Within r2SCAN+rVV10, CuAlP2Se6 [P-31c] is found to have a volume of 22 Å^3/atom.
orthorhombic LiScTiO₄ [Pmc2₁] was studied in r2SCAN, where its volume equals 11 Å^3/atom.
monoclinic BiPd [P2₁/c] was studied in MACE-MPA-0 (machine-learned potential), where its volume equals 22 Å^3/atom. In experiments on BiPd (P63/mmc), the volume is 22.04 Å³/atom (diffraction).
trigonal RbCaIrH₆ [P3m1] was studied in r2SCAN, where its volume equals 14 Å^3/atom.